Formula, Symmetry, Case, Theory, Remark, Result, expt.
tetragonal PbCd₄SeTe₄, #139, on the lattice of PbSn4SeTe4, rev-vdW-DF2, -, density of states within about 0.2 eV of the Fermi level 0.459 states/eV per atom, -
triclinic Ba₃Bi₂O₆, #2, mobile electrons, HSE06+SOC, -, Seebeck coefficient at 300 K (doping 1e+18 per cm³) -660 μV/K; Seebeck coefficient at 300 K (doping 1e+19 per cm³) -462 μV/K; Seebeck coefficient at 300 K (doping 1e+20 per cm³) -264 μV/K; Seebeck coefficient at 300 K (doping 1e+21 per cm³) -56 μV/K, -
c-Zr3N4, I-43d, Si on N's site, r2SCAN with HSE06 band edges, further charges may be stable, transition level above valence band (+3/+1) 1.05 eV; transition level below conduction band (+3/+1) 0.51 eV; transition level above valence band (+1/-1) 1.35 eV; transition level below conduction band (+1/-1) 0.21 eV, -
orthorhombic MgSiP₂, #33, -, DFT-r2SCAN, -, electronic permittivity 7.68; ionic permittivity 2.37; refractive index 2.77; birefringence 0.058; reflectance below the gap 0.221; electronic polarisability 13.8 Å³ per formula unit, "MgSiP2 (I-42d): electronic permittivity = 7.622 (single crystal, along c, ellipsometry)"
tetragonal La₂FeAl₄Ge₂, #139, -, DFT-r2SCAN, -, "electrons per atom (filled shells, Al 3p) 2.0; band centre from the Fermi level (filled shells, Al 3p) -3.46 eV; electrons per atom (filled shells, Ge 4s) 1.3; band centre from the Fermi level (filled shells, Ge 4s) -8.41 eV; electrons per atom (filled shells, Ge 4p) 2.8; band centre from the Fermi level (filled shells, Ge 4p) -2.60 eV", -
tetragonal CaBeCl₄, #141, -, DFT-r2SCAN, -, energy above hull 21 meV/atom; cohesive energy 4.02 eV/atom; density 2.25 g/cm³, -
SrS3, Aea2, "F on S's site, site 8b at 0.14 0.17 0.64, in the growth that favours it most", r2SCAN+rVV10 with HSE06 band edges, further charges may be stable, formation energy with Fermi level in mid gap 0.26 eV, -
glaserite-type Na₂BaMg(PO₄)₂, #164, -, DFT-r2SCAN, -, bulk over shear modulus 1.77; longitudinal sound speed 6.40 km/s; transverse sound speed 3.63 km/s; mean sound speed 4.04 km/s; Debye temperature 522 K; minimum lattice thermal conductivity 1.4 W/(m K), -
BaCuSi2P3, P21/m, at 300 K, DFT-r2SCAN, -, median free path (heat carriers) 12 nm; median speed (heat carriers) 1.9 km/s; median lifetime (heat carriers) 7.4 ps, -
orthorhombic CsRbPb₂F₆, #38, -, DFT-r2SCAN, -, energy above hull 16 meV/atom; cohesive energy 3.93 eV/atom; density 5.67 g/cm³; formation energy with spin-orbit coupling -2.622 eV/atom, -
ReO₃/6H-SiC(0001̄) interface, -, -, DFT-r2SCAN, -, interface energy -4.21 J/m², -
tetragonal LaCu₂ZnGa, #119, -, DFT-r2SCAN, -, field gradient Vzz (Ga) -3.62 ×10²¹ V/m²; field gradient's asymmetry (Ga) 0.00; quadrupole coupling size (Ga) 15.0 MHz; highest NQR line (Ga) 7.49 MHz, -
LaMgInSn, Pmmm, -, DFT-r2SCAN, -, plasma frequency 5.20 eV; rms Fermi velocity 7.81 ×10⁵ m/s; resistivity times mean free path 15.1 ×10⁻¹⁶ Ω m²; lowest plasma frequency 4.96 eV; highest plasma frequency 5.53 eV; resistivity times mean free path along best axis 13.3 ×10⁻¹⁶ Ω m², -
KMgAsO4·6H2O, Pmn21, -, r2SCAN+rVV10 shifted to the HSE06 gap, -, refractive index at 589 nm (along a) 1.53; refractive index at 589 nm (along b) 1.52; refractive index at 589 nm (along c) 1.51, -
baddeleyite-type HfO₂, -, pair made of N replacing O and Ti replacing Hf, DFT-r2SCAN, the host may rearrange around N_O–Ti_Hf(+5), metastable transition level above valence band (+5/+4) 0.19 eV, -
orthorhombic Y₃Cu₁₁, #71, -, DFT-r2SCAN, -, permittivity at 633 nm (ε1) -7.5; permittivity at 633 nm (ε2) 13, -